DFT results

Zn$_{2}$CdMg$_{2}$Se$_{5}$ [No. 119] by MS-PBEl -> average volume per atom 26 Å3/atom
C$_{8}$H$_{7}$Cl$_{4}$N$_{2}$O$_{2}$ [No. 11], under 1.5 GPa by r²SCAN+D3(BJ) -> average volume per atom 11 Å3/atom; vs measured: C8H7Cl4N2O2 (P21/m) at ambient pressure: volume = 11.99 Å³/atom (100 K, diffraction)
Pt$_{2}$SrGe [No. 194] by r²SCAN+D3(BJ)-ATM -> average volume per atom 22 Å3/atom
Tl2ZnF4 [I4/mmm] by r2SCAN -> average volume per atom 17 Å3/atom
Hg$_{2}$TlBr$_{5}$ [No. 63] by r²SCAN+rVV10 -> average volume per atom 32 Å3/atom
ZnCrHf$_{2}$ [No. 123] by PBEsol -> average volume per atom 17 Å3/atom
Ni$_{5}$Ti [No. 65], +0.75% isotropic strain within the (001) plane by HSE06 -> average volume per atom 11 Å3/atom
SnInPd$_{4}$Ba$_{2}$ [No. 164] by r2SCAN -> average volume per atom 26 Å3/atom
Ti10Ge7 [P-31m] by r2SCAN -> average volume per atom 16 Å3/atom
stillwellite-type lead borophosphate, under 3 GPa by PET-MAD-S 1.6 (machine-learned potential) -> average volume per atom 12 Å3/atom; vs measured: PbBPO5 (P3121) at ambient pressure: volume = 11.55 Å³/atom (diffraction)
La3Ag5Al6 [Pmmn] by r2SCAN -> average volume per atom 21 Å3/atom
Nb3NiAl3Si2 [P-62m] by r2SCAN -> average volume per atom 15 Å3/atom
ScIn3S6 [R3] by r²SCAN+rVV10 -> average volume per atom 22 Å3/atom
Au$_{10}$AgBa [No. 47] by r2SCAN -> average volume per atom 21 Å3/atom
Ba3Si5 [P-62m] by PET-OMAD-S (machine-learned potential) -> average volume per atom 28 Å3/atom
Cs2TaCl4F2 [C2/m] by r²SCAN+rVV10 -> average volume per atom 28 Å3/atom
CuPtZrHf [No. 38] by r2SCAN -> average volume per atom 18 Å3/atom
Zr3SSeTe4 [P3m1] by r²SCAN+rVV10 -> average volume per atom 29 Å3/atom
Cu$_{2}$SiS$_{3}$ [No. 36], -2% uniaxial deformation along [100] by B3LYP -> average volume per atom 19 Å3/atom
Cr3Ti3Nb2O16 [P1] by r²SCAN+U -> average volume per atom 12 Å3/atom
Li2LuAlO4 [I-42m] by PBEsol -> average volume per atom 10 Å3/atom
Rh$_{4}$Fe$_{3}$Ti [No. 123] by r2SCAN -> average volume per atom 14 Å3/atom
CaFe3Ti4O12 [Im-3] by r²SCAN+U -> average volume per atom 10 Å3/atom
CuAgInPd [No. 99] by r2SCAN -> average volume per atom 16 Å3/atom
Cu$_{3}$Al$_{3}$SeS$_{5}$ [No. 157] by PET-OMat-S (machine-learned potential) -> average volume per atom 17 Å3/atom
BaSrF2 [R-3m], -1.5% biaxial strain in the (0001) plane by r²SCAN-L -> average volume per atom 28 Å3/atom
AlMnCl$_{6}$ [No. 1] by r²SCAN+rVV10 -> average volume per atom 23 Å3/atom
SmBe2ScS5 [Cm] by r²SCAN+rVV10 -> average volume per atom 18 Å3/atom
orthorhombic molybdenum monoboride by optB88-vdW -> average volume per atom 11 Å3/atom; vs measured: MoB (I41/amd): volume = 10.23 Å³/atom (diffraction)
Cr$_{3}$B$_{4}$ [No. 71] by HSE06+D3 -> average volume per atom 8 Å3/atom; vs measured: volume = 8.20 Å³/atom (diffraction)
CdZn2SeTe2 [Imm2] by PET-OMAD-S+D3(BJ) (machine-learned potential) -> average volume per atom 27 Å3/atom
Cr$_{2}$Cu$_{2}$Ba$_{2}$TeS$_{5}$ [No. 6] by HSEsol -> average volume per atom 21 Å3/atom